In experiments on CsBiS2 (β, CsSbS2 type, P21/c), the band gap is 1.43 eV. With GGA-PBEsol, we obtain for CsBiS2 in #160 a calculated minimum direct energy gap of 1.470 eV.

Experimentally, unstrained ZrO2 (monoclinic, P21/c) has a smallest direct gap of 5.3 eV (electron energy loss spectroscopy). Calculations on ZrO2 in Pca21 (-1.5% biaxial strain in the (010) plane) with HSE yield a calculated minimum direct energy gap of 5.785 eV, an orientationally averaged effective hole mass (harmonic average) of 1.820 m0, an E_strained − E_unstrained of 6.594 meV per atom and an average in-plane stress (σ_xx + σ_yy)/2 (tensile > 0) of -6.321 GPa.

With HSE06+D3(BJ), we obtain for BiSb3P4S4 in #1 a calculated minimum direct energy gap of 1.793 eV.

With HSE06+D3(BJ), we obtain for C18H4Cl4As4S4 in #2 (uniaxial [001] strain of +1.5%) a calculated minimum direct energy gap of 1.595 eV.

When unstrained InGaP2 (alloy, F-43m) is measured, the band gap is 1.9 eV (295 K). With WC, we obtain for InGaP2 in P3m1 (-2.25% uniaxial strain along [1-100], other dimensions held) a calculated minimum direct energy gap of 0.596 eV.

Calculations on BeZn2Te3 in #156 (at a pressure of 1 GPa) with HSE yield a calculated minimum direct energy gap of 2.776 eV.

With HSE, we obtain for MgZn6S6Se in #160 (under biaxial strain of +1% in the (0001) plane) a calculated minimum direct energy gap of 2.789 eV.

With vdW-DF-cx, we obtain for In2ZrCl6 in #162 a calculated minimum direct energy gap of 2.037 eV.

Calculations on GaSc2N3 in #63 (under biaxial strain of +3% in the (100) plane) with r²SCAN yield a calculated minimum direct energy gap of 1.953 eV.

Calculations on K3HCl2 in #164 (uniaxial [11-20] strain of -1.5%) with r²SCAN yield a calculated minimum direct energy gap of 4.714 eV.

Calculations on a 2D slab of SnGeSSe3 in #8 (1-layer) with HSE06+D3(BJ) yield a calculated minimum direct energy gap of 1.070 eV.

Calculations on CsCuC2 in #123 with LDA yield a calculated minimum direct energy gap of 1.740 eV.

With LAK, we obtain for Pb4SnS3Se2 in #139 a calculated minimum direct energy gap of 0.656 eV.

In experiments on unstrained LiO (P63/mmc), the optical gap is 3.0 eV (powder, 295 K, UV/Vis diffuse reflectance). Calculations on lithium peroxide in #136 (under biaxial strain of -1% in the (001) plane) with RS-DDH yield a calculated minimum direct energy gap of 8.034 eV.

In experiments on unstrained CdSnO3 (ilmenite, R-3), the band gap is 3.07 eV. Calculations on ilmenite cadmium metastannate in #148 (uniaxial [11-20] strain of +0.75%) with HSE yield a calculated minimum direct energy gap of 2.879 eV, an E_strained − E_unstrained of 0.414 meV per atom and a uniaxial normal stress (compression negative) of 1.369 GPa.

Calculations on B5P2As2Sb in #160 with HISS yield a calculated minimum direct energy gap of 2.938 eV and an orientationally averaged effective hole mass (harmonic average) of 0.286 m0.

With CAM-B3LYP, we obtain for BeAg2TiSe4 in #82 (at a pressure of 3 GPa) a calculated minimum direct energy gap of 5.130 eV.

In experiments on unstrained LaWN3 (R3c), the smallest direct gap is 2.2 eV (powder). Calculations on LaWN3 in P21/m (on the lattice of YWN3) with GGA-PBEsol yield a calculated minimum direct energy gap of 1.264 eV.

In experiments on unstrained AlAs (F-43m), the smallest direct gap is 3.0 eV (298 K). Calculations on wurtzite AlAs in P63mc (-1.2% uniaxial strain along [0001]) with GW (G0W0 from HSE06) yield a calculated minimum direct energy gap of 2.848 eV.

Calculations on RbAu3Si in #160 (under biaxial strain of +0.5% in the (11-20) plane) with HSE yield a calculated minimum direct energy gap of 0.305 eV, an E_strained − E_unstrained of 0.332 meV per atom and an average in-plane stress (σ_xx + σ_yy)/2 (tensile > 0) of 0.447 GPa.

With GW (G0W0 from HSE06), we obtain for Ga2BPAs2 in #44 a calculated minimum direct energy gap of 1.579 eV.

Measurements on BN (hexagonal (h-BN), P63/mmc) find a smallest direct gap of 6.45 eV (film, doped, 300 K, photocurrent excitation spectroscopy). Calculations on boron nitride in #187 with QSGW yield a calculated minimum direct energy gap of 7.308 eV.

Calculations on MgCd2HgTe4 in P3m1 with HISS+SOC yield a calculated minimum direct energy gap of 1.164 eV and an orientationally averaged effective hole mass (harmonic average) of 0.187 m0.

With HSE, we obtain for Rb2OsO2F4 in #12 a calculated minimum direct energy gap of 3.181 eV.